Calculated properties

formula  symmetry  case  method  result  measured
CoRh(BO3)2  R-3  no spin  r²SCAN+U  shear modulus G 140 GPa; Young's modulus 351 GPa  -
tetragonal TlInSe2  I4/mcm  -  PET-OMAD-S (machine-learned potential)  frequency of the lowest Γ-point optical mode (negative values denote imaginary frequencies) 17.70 cm^-1  -
Pb4CuO5  P422, #89  -  r2SCAN meta-GGA  net magnetic moment μ 0.0 Bohr magnetons per atom  -
LaTiNbO6  Cm, #8  -  r2SCAN meta-GGA  calculated lowest direct bandgap 3.81 eV  -
rutile RhO2  -  -3% biaxial strain parallel to (110)  DFT (PBEsol)  volume per atom 10 Å3/atom  -
Hf4NiP (101)  P4/mcc, #124  6.0 Å thick film  DFT (PBEsol)  specific surface energy 2.1 J m-2  -
LiRhH2  R-3m  -  r2SCAN meta-GGA  r2SCAN electron-phonon resistivity at 300 K in the lowest-resistivity direction 11.79 uOhm cm  -
WC-type MoP  -  under 8 GPa pressure  DFT (PBEsol)  incompressibility 272 GPa  MoP (WC-type hexagonal, P-6m2): bulk modulus 213 GPa (powder, 300 K, high-pressure synchrotron XRD)